Simulation summary

formula  space group  case  experiment  functional  remark  result
Ta2Cr  I4/mmm  +1% uniaxial strain along [110]  -  HSEsol+SOC  -  DOS near E_F (about ±0.2 eV) 0.725 states/eV per atom; average Fermi velocity 4.798 10⁵ m/s; strain-induced change in total energy 0.083 meV per atom; uniaxial tensile stress (negative in compression) 0.380 GPa
YMnPt6  P4/mmm  -  -  r²SCAN  -  DOS at the Fermi level 0.83 per eV per atom
Bi2O2(TeO3)  Aem2  Te vacancy defect  -  r2SCAN+rVV10 with HSE06 band edges  further charges may be stable  (+1/+2) CTL above the VBM 1.23 eV; (+1/+2) CTL below the CBM 1.91 eV; (−1/+1) CTL above the VBM 1.38 eV; (−1/+1) CTL below the CBM 1.76 eV; (−4/−1) CTL above the VBM 1.59 eV; (−4/−1) CTL below the CBM 1.55 eV
YNiIn4  Cmcm  -  -  r²SCAN  -  width of the hyperbolic frequency range 0.00 eV; mean imaginary part of the interband dielectric function from 800 to 2500 nm 44
RbTi2Br9  P2/c  Ti self-interstitial  -  r2SCAN+rVV10 with HSE06 band edges  further charges may be stable  number of unpaired spins in charge state +3 1; number of unpaired spins in charge state +2 2; number of unpaired spins in charge state +1 3; number of unpaired spins in charge state 0 4
HfZrMoRh  P4mm  pressure: 3 GPa  -  PET-OMat-S (machine-learned potential)  -  lowest optical phonon frequency at Γ (imaginary shown as negative) 92.90 cm^-1
LaZn on Si(111)  -  -  -  r2SCAN with HSE06 band edges  this method failed its lab check  electron injection barrier 0.33 eV; hole injection barrier 0.78 eV
Dy4Ni2InGe4  C2/m  -  -  r²SCAN  -  mean imaginary part of the interband dielectric function from 800 to 2500 nm 25
Na2Gd2Ti3O10  I4/mmm  (001) face, outermost layer Na, subsurface O, from the bulk band edges  -  HSE06  -  valence band maximum below the vacuum level 5.74 eV
ordered Na0.75Li0.25At  Cmmm  -  -  r2SCAN+rVV10  -  energy separation between the two highest valence bands 0.00 eV
Nb4IrPd3Si4  Pm  -  -  HSE12s  -  DOS near E_F (about ±0.4 eV) 0.398 states/eV per atom
CaMgPd5P2  P4/mmm  -  -  r²SCAN  -  interband ε_2 at 0.5 eV 40; interband ε_2 at 0.75 eV 43; interband ε_2 at 1 eV 44; interband ε_2 at 1.25 eV 39; interband ε_2 at 1.5 eV 33; interband ε_2 at 2 eV 23
Dy2OS2  Pnma  absolute temperature 300 K  -  r²SCAN  -  lattice thermal conductivity κ_L of an individual 100 nm crystallite along the a axis 1.2 W/mK; grain-interior phonon thermal conductivity parallel to b at 100 nm grain size 5.1 W/mK; κ_L ∥ c (within one 100 nm grain) 2.1 W/mK
YbVO4  I41/amd  -  optical gap = 3.79 eV (at an unstated temperature, by optical absorption, on a single crystal)  HSE06  -  calculated bandgap energy 4.49 eV
La2NiSn4  Amm2  -  -  r²SCAN  -  bulk modulus B 65 GPa
Sc5Ru4Rh  P4/mmm  -  -  r²SCAN  -  shear modulus 60.1 GPa; modulus of elasticity in tension 159 GPa; Poisson ratio (ν) 0.32; ρ 7.45 g/cc; bulk modulus of elasticity 152 GPa; elastic anisotropy index Aᵁ 0.52
NpGe2F8  C2/m  -  -  r2SCAN+rVV10  -  electron effective mass at 27° from the normal to the ab plane 18 m_0; m_e* along b 41 m_0; m_e* at 9° from [10−1] 50 m_0
Ti4SnGeAs2Te4  I-42m  -  -  LDA  -  volume per atom 19.5 Å³/atom
1T-TiS2  -  under uniaxial strain of -1% in the [11-20] direction  -  r2SCAN+D3(BJ)  -  lowest optical phonon frequency at Γ (imaginary shown as negative) 141.1 cm^-1
MnB4  Pnnm  -  -  v2-sregTM  -  total magnetic moment per atom 0.12 μ_B/atom
BaNd2PtO5  P4/mbm  (101) face, outermost layer Nd, subsurface 2 O  -  r²SCAN  -  outward displacement of the outermost Nd atoms relative to the slab centre -0.25 angstrom
CuGa3O5  C2/m  -  -  r2SCAN+U+rVV10  -  ρ 6.04 g/cc; energy above the lowest-energy combination of other phases 36 meV per atom
Mg3SeS2  Cmcm  -  -  PBEsol  -  ω_max(Γ) of the simulation cell 396.9 cm^-1; mixing energy relative to MgSe and MgS in the P63/mmc structure 9.387 meV per atom
Sr2MnMoO6  C2/c  -  -  r2SCAN+U  -  minimum Mo–O interatomic distance 1.92 angstrom; minimum Mn–O interatomic distance 2.14 angstrom; minimum Sr–O interatomic distance 2.51 angstrom
half-Heusler HfPdSn  F-43m  (110) surface, ending in HfPdSn over HfPdSn  -  r²SCAN  -  calculated electronic band gap of the surface 0.00 eV
Li5AgS4  C2/m  -  -  PBEsol  -  onset energy of strong light absorption (abs. coeff. 10/μm) 1.041 eV; 589 nm reflectivity 25.60 %; 589 nm refractive index 1.736; 589 nm extinction coefficient 1.359; 193 nm refractive index 2.342; 193 nm extinction coefficient 1.061
NaCuCo2F8  Cmmm  -  -  r2SCAN+U  -  number of electrons in occupied 3d states per Cu atom 8.8; centroid of the occupied Cu 3d PDOS (E_F = 0) -3.69 eV; number of electrons in occupied 3d states per Co atom 7.0; centroid of the occupied Co 3d PDOS (E_F = 0) -2.86 eV; number of electrons in occupied 2p states per F atom 5.7; centroid of the occupied F 2p PDOS (E_F = 0) -3.90 eV
a-GeAsSeS (atomic ratio Ge:As:Se:S = 5:22:51:22)  -  -  -  r²SCAN  a learned potential made the glass  static dielectric constant 7.848
Ba3Ag2As4  C2/m  -  -  HSE06  -  calculated bandgap energy 0.00 eV
In2GaAs3  I-4m2  -  -  r2SCAN+rVV10  may be too low, without LO-TO splitting  max. phonon frequency 261 cm^-1
P  P2/m  -  P (red): formation enthalpy = -18.4 kJ/mol (298 K)  r2SCAN+rVV10  -  formation energy from the elements 0.01 eV atom⁻¹
ZrNiSn  Pnma  -  -  r²SCAN  -  maximum local magnetic moment 0.21 μB; spontaneous magnetization 0.11 T; magnitude of the spin polarisation P at the Fermi energy 21 %; energy by which FM order is favored over the best competing order 10 meV per magnetic atom